Calculated properties

DFT (r2SCAN) predicts that Ba3LaZnWReO12 (R3m) has an E(VB) − E(VB−1) of 0.00 eV. r2SCAN+rVV10 predicts that InAt (Cmcm, #63) has an atomic volume of 37.8 Å^3/atom. Meep, on r2SCAN with the gap of HSE06 gives NaSrCaGeN3 (C2/m) an extinction ratio of the wire grid at 193 nm of 41.5 dB and a TM transmittance of the wire-grid polarizer at 193 nm of 28 %. r2SCAN shifted to the HSE06 gap with spin–orbit coupling gives Sr2Bi2Se5 (P-3m1) a refractive index at 589 nm (E ⊥ c) of 3.75 and a refractive index along the c axis at 589 nm of 3.56. r2SCAN shifted to the HSE06 gap gives CsCuF4 (I4/mcm) a lowest photon energy with direct absorption coefficient α_dir ≥ 1 μm⁻¹ of 4.23 eV, a calculated absorption onset relative to the band gap of 0.08 eV, a lowest photon energy with direct absorption coefficient α_dir ≥ 10 μm⁻¹ of 5.22 eV, a direct optical absorption coefficient α at λ = 589 nm of 0.00 per μm and a η_max of an ideal 0.5 μm thick solar cell (direct transitions only) of 0.0 %. M06-SX gives GaAs (P63/mmc) (remark: doubtful) a ⟨vF⟩ of 11.50 10⁵ m/s. PET-MAD-S 1.6 (machine-learned potential) predicts that CsCdBi (P4/nmm, #129) has a lowest zone-center optical phonon frequency (negative if imaginary) of 33.56 cm-1. r2SCAN with spin–orbit coupling predicts that holes in CuScSeS (C2/m, #12) (remark: The undoped crystal's own electrons and holes change the coefficient by 10 μV/K or more up to 10¹⁸ per cm³ at 900 K, and the second set's often at heavier doping and lower temperature too. Those values hang on the gap, and on giving electrons and holes the same relaxation time. r2SCAN usually makes a gap too narrow. HSE06 gives these bands a gap of 1.63 eV) has a maximum S²σ/τ at room temperature for abs(S) ≥ 100 μV/K of 3.4 ×10¹⁰ W/(m K² s). DFT (r2SCAN) predicts that BaPd4Bi2 (I4/mcm) has a resistivity × MFP, worst axis of 20.9 ×10⁻¹⁶ Ω m². PBEsol+DMFT at 600 K with a fixed double counting, paramagnetic predicts that Nb8Mn12Be3Zn (P2/m) (double counting: fixed, bands: pbesol, kelvin: 600) has a DMFT-calculated electronic gap of the paramagnet of 0.0 eV, a DFT+DMFT mass enhancement factor of 1.53, a coefficient of the T-linear electronic heat capacity per formula unit in DMFT of 97.8 mJ/(mol K²), a max. long-lived local moment mz (DMFT, PM phase) of 0.60 μ_B and a largest single-axis instantaneous local moment from dynamical mean-field theory of 2.06 μ_B. DFT (r2SCAN) predicts that Sc3Ni3In (Cmcm) has a number of 3d electrons per scandium atom in filled states of 1.9, an EF-referenced center of mass of the occupied Sc 3d partial DOS of -1.96 eV, a number of 3d electrons per nickel atom in filled states of 8.9, an EF-referenced center of mass of the occupied Ni 3d partial DOS of -2.18 eV, a number of 5s electrons per indium atom in filled states of 1.3 and an EF-referenced center of mass of the occupied In 5s partial DOS of -6.56 eV. hybrid DFT (HSE06) gives CdZn3Se4 (R3m) (-2.4% biaxial strain in the (11-20) plane) a calculated band-gap energy of 1.89 eV. Experimentally, CdZn3Se4 (alloy, F-43m) has a band gap of 2.46 eV (film, 15 K, photoluminescence).